DFT results

| Crystal | Space group | Case | experimental value | Functional | Remark | Result |
|---|---|---|---|---|---|---|
| Cs₂NaVBr₆ | Fm-3m | - | - | r²SCAN+U+rVV10 | - | V–Br nearest-neighbor distance 2.55 Å; Na–Br nearest-neighbor distance 2.86 Å; Cs–Br nearest-neighbor distance 3.83 Å |
| ZrVMo | P3m1 | - | - | WC | - | volume per atom 16.6 A^3/atom |
| Gd₅Sb₃ | P6₃/mcm | - | - | r²SCAN+rVV10 | - | 5d-projected local density of states at the Fermi level per eV per gadolinium atom 0.62; 4f-projected local density of states at the Fermi level per eV per gadolinium atom 0.023; 5s-projected local density of states at the Fermi level per eV per antimony atom 0.008; 5p-projected local density of states at the Fermi level per eV per antimony atom 0.053 |
| film of Pnma PtSi (101) on P-4m2 AlInAs₂ (100) [zincblende (110)] | - | - | - | r²SCAN+rVV10 | - | minimum atom–atom distance between film and substrate 2.40 Å; interfacial dipole energy 0.45 eV |
| non-crystalline Zr₅₁Al₂₈Si₂₁ | - | - | - | DFT (r2SCAN) | a learned potential made the glass | specific mass 5.18 g cm⁻³ |
| Ca₆CuPtAu | P312 | - | - | PET-MAD-S 1.6 (machine-learned potential) | - | Voigt–Reuss–Hill shear modulus 11.74 GPa; Young's modulus E in the Hill approximation 31.27 GPa; highest Γ-point phonon frequency of the simulation cell 210.6 cm⁻¹; enthalpy of mixing ΔH_mix from the P-31m end members Ca₆Pt₂Au and Ca₆Cu₂Au -4.917 meV/atom; ν (Hill average) 0.332; polycrystalline longitudinal sound velocity 3.463 km/s |
| ordered Hg₀.₈Zn₀.₂S₀.₆Se₀.₄ | R3m | - | - | PET-OMAD-S (machine-learned potential) | - | softest optical mode frequency at q = 0 (negative if unstable) 16.64 cm⁻¹ |
| Y₂CdS₄ thiospinel | - | T/K = 600 | - | r²SCAN+rVV10 | - | third-order force as a percentage of the second-order force for classical thermal displacements 28; percentage contribution of four-phonon processes to the scattering of heat-carrying phonons 17; coherences' conductivity κC as a percentage of total lattice thermal conductivity 9 |
| Kr | Fm-3m | at 1.5 GPa | Kr (solid, Fm-3m) at ambient pressure: band gap 11.6 eV (single crystal) | HSE06+D3 | - | calculated min. direct gap 8.804 eV |
| RbTi₂(PO₄)₃ | R-3c | - | a = 8.29, c = 23.53 Å (295 K, diffraction) | RPBE | - | unit-cell parameter a 8.516 Å; unit-cell edge length c 23.994 Å |
| Y5AlGe2 | I4/mcm | - | - | DFT (r2SCAN) | - | electron occupation of the 4p subshell per germanium atom 3.1; band center ε_4p − EF of occupied Ge states -2.33 eV |
| Pb3TiO5 | P21 | Sc on Ti's site | - | the study of a defect (r²SCAN, along one configuration coordinate) | - | full width at half-maximum (FWHM) of the defect-related PL band at 300 K 0.57 eV; defect Huang-Rhys factor S 15.7 |
| Sr2YSbO6 | Fm-3m | - | - | DFT (r2SCAN) | - | electron band mass 0.39 m₀ |
| GaAl₂As₃ | P3m1 | - | - | HSE06@PBE | - | calculated electronic band gap 1.87 eV |
| FrIrTeO₆ | Imma | - | - | DFT (r2SCAN) | - | average Bader charge of Fr 0.93 e; average Bader charge of Ir 2.16 e; average Bader charge of Te 3.42 e; average Bader charge of O -1.08 e |
| Ag₄HgGe₂S₇ | Cc | - | - | DFT (r2SCAN) | - | average on-site harmonic force constant for silver 44 N/m; average on-site harmonic force constant for mercury 65 N/m; average on-site harmonic force constant for germanium 236 N/m; average on-site harmonic force constant for sulfur 132 N/m |
| NaLi₂BiBr₆ | R3 | - | - | hybrid DFT (HSE06) | - | softest optical mode frequency at q = 0 (negative if unstable) 42.79 cm⁻¹ |
| YNiRhGe₂ | P4/nmm | - | - | DFT (r2SCAN) | - | unscreened Drude plasma energy 4.04 eV; lowest principal unscreened plasma frequency 2.56 eV; lowest plasmon energy ħω_pl 17.33 eV; localized surface plasmon resonance quality factor −ε1/ε2 at 633 nm 0.09; αs (opaque sample) 43 %; T_lum (film thickness 10 nm) 28 % |
| Ge₃₇As₂₃Se₄₀ glass | - | - | - | r²SCAN+rVV10 | a learned potential made the glass; its conductivities tend to be high | Cahill-Pohl minimum thermal conductivity at 300 K 0.37 W m-1 K-1; high-temperature k_min from the Cahill model 0.38 W m-1 K-1; longitudinal sound velocity 2.85 km/s; transverse sound velocity 1.60 km/s |
| Rb4CaU3S12 | Im-3m | - | - | r²SCAN+rVV10 | - | electron density-of-states effective mass 7.0 m₀; effective density of states in the conduction band at 300 K 4.7e+20 per cm³; spacing of the two lowest CBs 0.00 eV; hole effective mass 0.61 m₀; mdh* 3.2 m₀; effective density of states in the valence band at 300 K 1.4e+20 per cm³ |
| Ti₆Fe₅Ir | Immm | - | - | DFT (r2SCAN) | metallic, and in good metals electrons carry most of the heat | Pugh's ratio B/G 1.10; speed of sound (longitudinal) 5.07 km/s; shear sound velocity 3.25 km/s; average elastic wave velocity vm 3.57 km/s; θ_Debye 447 K; κ_min 1.1 W m-1 K-1 |
| Ca₃RuO₆ | R-3 | - | - | DFT (r2SCAN) | - | shear modulus μ 44.8 GPa; Young's modulus E 119 GPa; Poisson's ratio 0.33; volumetric mass density 3.86 g cm⁻³; bulk modulus (K) 114 GPa; universal anisotropy index (5G_V/GR + KV/KR − 6) 0.36 |
| antifluorite dipotassium selenide | - | - | volume 37.69 Å³/atom (diffraction) | revPBE+D3 | - | volume per atom 37.0 A^3/atom |
| C14H12ClNO | Pc | - | - | r²SCAN+rVV10 | - | zz component of the O electric-field-gradient tensor in its principal axis system 13.2 ×10²¹ V/m²; electric field gradient asymmetry η at the oxygen nucleus 0.41; size of the O NMR quadrupolar coupling CQ 8.20 MHz; max. NQR freq. (O) 2.38 MHz; zz component of the N electric-field-gradient tensor in its principal axis system -7.38 ×10²¹ V/m²; electric field gradient asymmetry η at the nitrogen nucleus 0.07 |